{"compound": "Al₂GaP₂Sb", "space_group": "I4̄m2", "method": "PBEsol", "formation energy [eV per atom]": -0.3}
{"compound": "rock-salt NaF", "space_group": "Fm-3m", "method": "PBE", "volume [Å³ per atom]": 13, "observed": "volume = 12.44 Å³/atom (303 K, diffraction)"}
{"compound": "Cl₅IPb₃", "system": "atomically thin sheet", "method": "RPBE", "hole mass (harmonic mean over directions) [m_e]": 2.477}
{"compound": "MoBr3", "space_group": "R-3c", "method": "r2SCAN+rVV10", "net magnetic moment [μB per atom]": 0.0}
{"compound": "LiPb₂Br₅ (lithium lead bromide)", "space_group": "Pbam", "method": "r2SCAN+rVV10", "formation energy [eV per atom]": -1.2}
{"compound": "intermetallic CsKCdPb", "space_group": "P2₁/m", "method": "r2SCAN+rVV10", "formation energy [eV per atom]": -0.3}
{"compound": "CuNi₂Si (copper nickel silicide)", "space_group": "Fm3̄m", "system": "at the lattice parameters of LiNi₂Si", "method": "LDA (VWN)", "net magnetic moment [μB per atom]": 0.0}
{"compound": "C₂Ca₂Si", "space_group": "Ibam", "method": "HSE06", "calculated least direct gap [eV]": 1.11}